Simulation summary

crystal, functional, volume [Å³ per atom], experiment
stillwellite-type SrBPO5, r²SCAN, 12, volume 11.54 Å³/atom (diffraction)